{"compound": "δ-VPO5", "system": "under uniaxial strain of -1% in the [001] direction", "method": "WC", "energy relative to the unstrained cell [meV/atom]": 0.638, "uniaxial stress, positive in tension [GPa]": -1.639}
{"compound": "P21/c SrBiO3(010) on F-43m InP(110)", "method": "r2SCAN+rVV10", "work of separation [J/m²]": 1.92, "shortest distance across [Å]": 1.61, "interface dipole [eV]": -0.602}
{"compound": "Pt6PbNaO8", "space_group": "#200", "method": "r²SCAN", "phonon-limited resistivity at 300 K [μΩ cm]": 15.7}
{"compound": "anti-Th3P4-type Bi3Pr4", "method": "r2SCAN+rVV10", "mean Bader charge (Pr) [e]": 1.27, "mean Bader charge (Bi) [e]": -1.69}
{"compound": "InKC2O6", "space_group": "#148", "system": "+1.6% equibiaxial strain in (0001)", "method": "PBEsol", "energy relative to the unstrained cell [meV/atom]": 2.334, "mean in-plane stress, positive in tension [GPa]": 1.778}
{"compound": "C18H18N2", "space_group": "#2", "method": "r2SCAN+rVV10", "energy above hull [meV/atom]": 254, "cohesive energy [eV/atom]": 4.93, "density [g/cm³]": 1.27}
{"compound": "LuCl3", "space_group": "#59", "method": "optPBE-vdW", "onset of strong absorption (10 per μm) [eV]": 4.343, "reflectance at 589 nm [%]": 10.58, "refractive index at 589 nm": 1.964, "extinction coefficient at 589 nm": 0.000, "refractive index at 193 nm": 2.146, "extinction coefficient at 193 nm": 0.595}
{"compound": "Tl3AgMg2F9", "space_group": "C2/m", "method": "r²SCAN", "electron mass (along b) [m_e]": 10, "electron mass (at 20° from [101]) [m_e]": 15}
{"compound": "Ba5Se4S", "space_group": "Immm", "method": "r2SCAN and r2SCAN+rVV10", "static dielectric constant": 12.2}
{"compound": "ZnGaHf", "space_group": "#74", "method": "HSE06", "calculated band gap [eV]": 0.00}
{"compound": "Y3NdS6", "space_group": "#11", "method": "r²SCAN", "hole mass (at 2° from [10−1]) [m_e]": 0.37, "hole mass (along b) [m_e]": 1.5, "hole mass (at 4° from [101]) [m_e]": 2.0}
{"compound": "Ti2NbGeSi5", "space_group": "C2", "method": "r²SCAN", "density [g/cm³]": 5.123, "mean distance to the nearest neighbour [Å]": 2.560, "lattice constant a [Å]": 4.778, "lattice constant b [Å]": 8.257, "lattice constant c [Å]": 6.601, "β of the conventional cell [°]": 90.00}
{"compound": "BiSrBaF2", "space_group": "#107", "method": "r2SCAN+rVV10", "mean Bader charge (Ba) [e]": 1.49, "mean Bader charge (Sr) [e]": 1.58, "mean Bader charge (Bi) [e]": -1.33, "mean Bader charge (F) [e]": -0.87}
{"compound": "R-Nb2O5", "method": "HSE06", "calculated smallest direct gap [eV]": 4.540, "measured": "Nb2O5 (orthorhombic, Pbam): band gap 3.5 eV"}
{"compound": "Zn6TiSc2", "space_group": "#191", "method": "r²SCAN", "quadrupole coupling size (Ti) [MHz]": 23.9, "highest NQR line (Ti) [MHz]": 5.13, "field gradient Vzz (Zn) [×10²¹ V/m²]": 6.70, "field gradient's asymmetry (Zn)": 0.03, "quadrupole coupling size (Zn) [MHz]": 19.8, "highest NQR line (Zn) [MHz]": 5.93}
{"compound": "3C-SiC", "space_group": "#216", "method": "LDA", "volume [Å³/atom]": 10.1, "measured": "volume 10.35 Å³/atom (diffraction)"}
{"compound": "CaSrO2", "space_group": "#141", "system": "N-for-O substitution", "method": "r2SCAN with HSE06 band edges", "transition level above valence band (+3/+2) [eV]": 0.11, "transition level below conduction band (+3/+2) [eV]": 4.91, "transition level above valence band (+2/+1) [eV]": 1.06, "transition level below conduction band (+2/+1) [eV]": 3.96, "transition level above valence band (+1/0) [eV]": 1.12, "transition level below conduction band (+1/0) [eV]": 3.89}
{"compound": "AgLaSeSO8", "space_group": "#156", "method": "r²SCAN", "remark": "doubtful: two programs disagree under PBEsol", "hole mass (harmonic mean over directions) [m_e]": 4.969}
{"compound": "cordierite (Al4Mg2Si5O18)", "system": "Sm-for-Mg substitution", "method": "r2SCAN with HSE06 band edges", "unpaired electrons outside 4f shells (charge +1)": 0.00, "unpaired electrons outside 4f shells (charge 0)": 1}
{"compound": "Fe6Co2CaSr7O24", "space_group": "#38", "method": "r2SCAN+U", "field gradient Vzz (Ca) [×10²¹ V/m²]": 0.28, "field gradient's asymmetry (Ca)": 0.40, "quadrupole coupling size (Ca) [MHz]": 0.271, "highest NQR line (Ca) [MHz]": 0.057, "field gradient Vzz (Co) [×10²¹ V/m²]": 19.2, "field gradient's asymmetry (Co)": 0.03}
{"compound": "skippenite (Bi2TeSe2)", "space_group": "#166", "system": "H interstitial", "method": "HSE06", "transition level above valence band (+1/-1) [eV]": 1.02, "transition level below conduction band (+1/-1) [eV]": 0.18}
{"compound": "GaCu3Y3", "space_group": "#12", "method": "r²SCAN", "interband ε2 (3 eV)": 6.7, "interband ε2 (5 eV)": 6.8}
{"compound": "Ca2Ba3Si2N6", "space_group": "#15", "system": "conduction electrons", "method": "r2SCAN with spin–orbit coupling", "highest power factor over relaxation time (300 K) [×10¹⁰ W/(m K² s)]": 3.2}
{"compound": "(0 0 1) Nb2Ni4O9 surface", "space_group": "#60", "system": "outermost layer a half layer of Ni, subsurface O, O, O, Nb, Ni, 3 O, Ni, Nb, O, O, O and 2 Ni, from the bulk band edges", "method": "HSE06", "surface electron affinity [eV]": 1.60}
{"compound": "RbGeB3O7", "space_group": "Pna21", "method": "r²SCAN", "quadrupole coupling size (Ge) [MHz]": 25.7, "highest NQR line (Ge) [MHz]": 4.01}
{"compound": "Ra2InO3F", "space_group": "P4/nmm", "method": "r²SCAN", "formation energy [eV/atom]": -2.71}
{"compound": "NpRhCdO6", "space_group": "#163", "method": "r²SCAN", "hole mass (in the ab plane) [m_e]": 1.6, "hole mass (along c) [m_e]": 2.1}
{"compound": "NiNb4", "space_group": "#12", "system": "constrained to the Nb4Pd lattice", "method": "HSE06", "calculated band gap [eV]": 0.00}
{"compound": "hcp La", "method": "r²SCAN", "cohesive energy [eV/atom]": 3.90, "density [g/cm³]": 6.08, "measured": "La (double hexagonal, P63/mmc): density 6.166 g/cm³ (298 K); La (hexagonal, P63/mmc): cohesive energy 4.47 eV per atom"}
{"compound": "Ir2CaSb2", "space_group": "#129", "method": "r²SCAN", "states at the Fermi level [per eV per atom]": 0.40}
{"compound": "ZrTiPt2Sn2", "space_group": "Pm", "method": "r²SCAN", "electron mass (normal to the ab plane) [m_e]": 1.2, "electron mass (along b) [m_e]": 1.3, "electron mass (along a) [m_e]": 1.3}
{"compound": "Zn5Ni2Sc4", "space_group": "#10", "method": "r²SCAN", "unscreened plasma energy of free electrons [eV]": 3.68, "least unscreened plasma energy over polarisations [eV]": 3.02, "lowest plasmon [eV]": 13.15, "plasmonic quality −ε1/ε2 at 633 nm": 0.52, "sunlight absorbed by an opaque piece [%]": 36, "daylight through a 10 nm film [%]": 33}